Computed values

Crystal & Space group & System & Method & Remark & Result & experiment \\
\hline
K2BaGe2Te2O12 & P-3 & - & vdW-DF-cx & - & calculated smallest valence-to-conduction band separation at the same k-point 3.12 eV & - \\
ordered Zr$_{0.5}$Ti$_{0.5}$ & P$\bar{6}$m2, no. 187 & 1 + 1 superlattice & EAM (force field) & - & average volume per atom 20.4 A^3/atom & - \\
molybdenum mononitride & P6$_3$/mmc, no. 194 & - & r2SCAN & - & mass density 9.14 g/cc; cohesive energy of the solid 5.71 eV atom⁻¹; DOS(E$_F$) 0.34 per eV per atom & MoN (hexagonal): density 9.2 g/cm³ (298 K) \\
Ni$_5$NaO$_6$ & C2/m, no. 12 & - & r2SCAN & - & calculated band gap 0.00 eV & - \\
In2AlP2As & I-4m2 & - & GFN1-xTB (tight binding) & - & B$_0$ 66 GPa & - \\
AlB2-type NbB2 & P6/mmm & - & PBE & - & DOS within ~0.2 eV of E$_F$ 0.358 states/eV per atom; Fermi-surface average of v$_F$ 7.871 10⁵ m/s; isotropically averaged Drude plasma energy 8.264 eV; free-carrier plasma energy in the ab plane 8.173 eV; free-carrier plasma energy in the c direction 8.444 eV; (ρλ)_avg over directions 6.142 10⁻¹⁶ Ω m² & - \\
cinnabar-type HgSe & P3221 & - & r2SCAN+D4 & - & ΔH$_f$ -0.26 eV atom⁻¹ & HgSe (sphalerite, F-43m): formation enthalpy -58.6 kJ/mol \\
GeSe & Cmcm & gap: own, wavelength: 589, thickness: 500 & PBE with spin-orbit coupling, by independent particles and with the shift to r2SCAN+rVV10's gap, where absorption reaches 1 per μm & by direct transitions alone, 0.40 eV above the indirect gap & photon energy at α = 1 × 10⁴ cm⁻¹ including spin-orbit coupling (SOC) 0.89 eV & - \\
Mg2FeSnO6 & R3 & - & r2SCAN+U & - & average volume per atom 10.6 A^3/atom & - \\
inverse perovskite SnCa$_3$N & - & - & r2SCAN & - & mass density 3.60 g/cc; decomposition energy ΔE$_d$ (compound minus competing phases) -2 meV per atom; cohesive energy of the solid 3.81 eV atom⁻¹; DOS(E$_F$) 0.60 per eV per atom & - \\
Al$_3$Pd$_2$Th & P6/mmm, no. 191 & - & r2SCAN & - & average volume per atom 18.1 A^3/atom & - \\
D022 NbAl3 & I4/mmm & +2% uniaxial strain along [110] & PBE & - & calculated band gap 0.00 eV & unstrained NbAl3 (tI8 (Al3Ti type), I4/mmm): band gap 0 eV (a metal, no gap) \\
SnPtGd & P$\bar{6}$2m, no. 189 & - & r2SCAN & - & mass density 11.84 g/cc; cohesive energy of the solid 5.46 eV atom⁻¹; DOS(E$_F$) 0.29 per eV per atom & - \\
stage-2 LiC$_{12}$ & - & ultrathin sheet, 1 layer & PET-MAD-S 1.6 (machine-learned potential) & doubtful: it includes the strain energy of another functional's geometry & ΔH$_f$ -0.10 eV atom⁻¹ & - \\
Ca$_2$PI & R$\bar{3}$m, no. 166 & - & r2SCAN+rVV10 & - & mass density 3.38 g/cc; decomposition energy ΔE$_d$ (compound minus competing phases) -67 meV per atom; cohesive energy of the solid 4.00 eV atom⁻¹ & - \\
Ti$_2$HoNaO$_6$ & Pmn2$_1$, no. 31 & - & r2SCAN & - & maximum electromechanical coupling coefficient k_t² 20.2 %; maximum longitudinal piezoelectric strain coefficient 51.1 pC/N; maximum longitudinal piezoelectric constant e$_{33}$ 5.98 C m⁻²; maximum e$_{31}$,f 6.78 C m⁻²; g$_{33}$,max 53.9 mV m/N; (e$_{31}$,f²/ε)_max 54.5 GPa & - \\
β-lithium aluminide & Fd$\bar{3}$m, no. 227 & -1.5% uniaxial strain along [111] & PW91 & - & ρ × λ parallel to the c axis 48.42 10⁻¹⁶ Ω m²; strain energy per atom 1.267 meV per atom; applied uniaxial stress (σ > 0 for tension) -1.775 GPa & - \\
AlIn3Sb4 at −2% strain & - & - & VASP (mBJ) & - & radiative recombination coefficient B 1.03 10⁻¹⁰ cm³/s; log10 of the direct Auger recombination coefficient for holes -29.09 cm⁶/s; height of the lowest X or L conduction-band minimum 0.209 eV & - \\
Tl5Mo6Te8 & Pm & no spin & r2SCAN & - & ΔH$_f$ -0.31 eV atom⁻¹ & - \\
ThPd$_4$Cu$_2$O$_8$ & I4/mmm, no. 139 & - & r2SCAN & the magnetic order is undecided & total magnetic moment per atom 0.13 μB per atom & - \\
AlRu$_2$Ta & P4/mmm, no. 123 & - & MACE-MPA-0 (machine-learned potential) & - & frequency of the lowest Γ-point optical mode (negative values denote imaginary frequencies) 136.3 1/cm & - \\
Sc3RhC4 & Immm & - & r2SCAN+rVV10, from the Fermi surface & - & mean plasma energy ħω_p 3.53 eV & - \\
indium(III) nitride & - & (10$\bar{1}$0) facet, 12.4 Å film & PW91 & - & calculated lowest direct bandgap 0.204 eV & bulk InN (P63mc): band gap 0.7 eV (photoluminescence) \\
NiScP & P6$_3$/mmc, no. 194 & - & PBE & - & mass density 4.99 g/cc; decomposition energy ΔE$_d$ (compound minus competing phases) 54 meV per atom; cohesive energy of the solid 5.29 eV atom⁻¹; DOS(E$_F$) 0.49 per eV per atom & - \\